Simulation summary

TlCaTmBr$_6$ (space group P$\bar{3}$1c, No. 163) / r²SCAN+rVV10 shifted to the HSE06 gap / ordinary refractive index at 589 nm: 1.92 / n$_c$(589 nm): 1.91
Hg$_2$SiTe$_4$ (space group I$\bar{4}$2m, No. 121) / r²SCAN+rVV10 shifted to the HSE06 gap / ordinary refractive index at 589 nm: 3.77 / n$_c$(589 nm): 3.85
rhombohedral ScF$_3$ (space group R$\bar{3}$c, No. 167) / r²SCAN shifted to the HSE06 gap / ordinary refractive index at 589 nm: 1.43 / n$_c$(589 nm): 1.44; vs experimental value: ScF3 (Pm-3m): refractive index = 1.401 (at 589 nm, only one index listed), refractive index = 1.4 (single crystal, refractometry at 589 nm)
Fr2PtP2 (space group Cmcm) / r²SCAN+rVV10 shifted to the HSE06 gap / a-axis refractive index at 589 nm: 2.91 / index of refraction for b-polarized light (589 nm): 3.47 / n$_c$(589 nm): 4.05
Cs$_2$CeU$_2$Se$_6$ (space group C2/m, No. 12) / r²SCAN+rVV10 shifted to the HSE06 gap / refractive index for 589 nm light polarised at an angle of 7° to the a-axis: 2.03 / index of refraction for b-polarized light (589 nm): 2.05 / RI at 589 nm (close to the ab-plane normal): 2.24
ZnIrTaO$_6$ (space group P4$_2$nm, No. 102) / r²SCAN shifted to the HSE06 gap / ordinary refractive index at 589 nm: 3.62 / n$_c$(589 nm): 3.07
PrErS$_3$ (space group P2$_1$/m, No. 11) / r²SCAN shifted to the HSE06 gap / index of refraction at 589 nm for light polarized 24° from the c-axis: 2.76 / index of refraction for b-polarized light (589 nm): 2.78 / refractive index for 589 nm light polarised at an angle of 13° to the a-axis: 2.79
Ca2CrO4 (space group Pna21) / r²SCAN+U shifted to the HSE06 gap / a-axis refractive index at 589 nm: 1.99 / index of refraction for b-polarized light (589 nm): 1.99 / n$_c$(589 nm): 2.01
Na4US5 (space group No. 87) / r²SCAN shifted to the HSE06 gap with spin–orbit coupling / ordinary refractive index at 589 nm: 2.64 / n$_c$(589 nm): 3.58
BiSbCl (space group C2/m, No. 12) / r²SCAN+rVV10 shifted to the HSE06 gap / a-axis refractive index at 589 nm: 3.85 / refractive index along c* at a wavelength of 589 nm: 3.54 / index of refraction for b-polarized light (589 nm): 4.06
Cs$_3$K$_2$NpO$_6$ (space group C2/m, No. 12) / r²SCAN shifted to the HSE06 gap with spin–orbit coupling / a-axis refractive index at 589 nm: 1.87 / index of refraction for b-polarized light (589 nm): 1.88 / refractive index along c* at a wavelength of 589 nm: 1.91
C$_8$H$_5$ClN$_2$O$_6$ (space group P$\bar{1}$, No. 2) / r²SCAN+rVV10 shifted to the HSE06 gap / index of refraction at 589 nm for light polarized 46° from the c-axis: 1.62 / index of refraction at 589 nm for light polarized 53° from the c-axis: 1.90 / refractive index for 589 nm light polarised at an angle of 39° to the a-axis: 2.00
Cs$_2$RbUSe$_4$ (space group P2/m, No. 10) / r²SCAN+rVV10 shifted to the HSE06 gap / refractive index for 589 nm light polarised at an angle of 50° to the a-axis: 2.25 / index of refraction at 589 nm for light polarized 33° from the c-axis: 2.46 / index of refraction for b-polarized light (589 nm): 2.64
LiBaP (space group P$\bar{6}$m2, No. 187) / r²SCAN+rVV10 shifted to the HSE06 gap / ordinary refractive index at 589 nm: 3.28 / n$_c$(589 nm): 3.41
Sr$_2$HgNpO$_6$ (space group C2/m, No. 12) / r²SCAN shifted to the HSE06 gap / principal refractive index at 589 nm (axis close to the bc-plane normal): 2.18 / index of refraction for b-polarized light (589 nm): 2.23 / index of refraction at 589 nm for light polarized 8° from the c-axis: 2.27
CsCdNpSe$_3$ (space group Cmcm, No. 63) / r²SCAN+rVV10 shifted to the HSE06 gap / a-axis refractive index at 589 nm: 3.03 / index of refraction for b-polarized light (589 nm): 2.31 / n$_c$(589 nm): 2.57